First-principles data

compound, symmetry, system, theory, electronic heat capacity coefficient γ [mJ/(mol K²)], expt.
VCr2CoRh4, I4/mmm, at 1.5 gigapascals, PBEsol+DMFT, 64.016, -
L12 Ni3Sn, Pm-3m, "(001) biaxial strain, ε = +3%", PBEsol+DMFT, 8.236, "Ni3Sn (P63/mmc): Sommerfeld coefficient 9 mJ/(mol K²) (from the heat capacity, on a polycrystal)"
TiAs, P-6m2, -1% biaxial strain in the (0001) plane, PBEsol+DMFT, 11.060, -
ZrMo2SiC4, P3m1, -, PBEsol+DMFT, 6.840, -
Y2CoAl4Ge2, I4/mmm, -, PBEsol+DMFT, 5.022, -
B2 TiRu, Pm-3m, "-1.5% uniaxial strain along [111], other dimensions held", PBEsol+DMFT, 1.316, -
Pt4PdCo7, P-1, -, PBEsol+DMFT, 226.9, -
CuCo2Sn2, Pmma, "(100) biaxial strain, ε = -0.8%", PBEsol+DMFT, 13.320, -
MgNbN2, R-3m, -, PBEsol+DMFT, 3.068, -
RhCo5, P-62m, -, PBEsol+DMFT, 74.04, -
orthorhombic LaTiO3, Pnma, -0.8% uniaxial strain along [001], PBEsol+DMFT, 12.405, -
La2Ni4Sb2CN, C2/m, -1.5% uniaxial strain along [010], PBEsol+DMFT, 20.64, -
VSn2TaTe8, P2/m, -, PBEsol+DMFT, 27.12, -
TiNbW2N4, Pmm2, -, PBEsol+DMFT, 5.728, -
NiSnBiSb, Pm, 1 + 1 superlattice, PBEsol+DMFT, 6.792, -
SrCo2B2, Fddd, -, PBEsol+DMFT, 3.775, -
Y2FeGa6, Fm-3m, -, PBEsol+DMFT, 29.691, -
TiZnGa(11-20) surface, P63/mmc, 4.2 Å thick, PBEsol+DMFT, 13.848, -
RuWMoO8, Cm, "(100) biaxial strain, ε = -0.75%", PBEsol+DMFT, 8.92, -
BaRh2In, R-3m, -, PBEsol+DMFT, 10.620, -
HfNb2AlC4, Pmmm, -, PBEsol+DMFT, 4.592, -
VZnGa2, P4/mmm, -, PBEsol+DMFT, 19.604, -
Rh2CdHg3, Cmmm, -, PBEsol+DMFT, 5.220, -
ScTiP, P4/nmm, -, PBEsol+DMFT, 9.288, -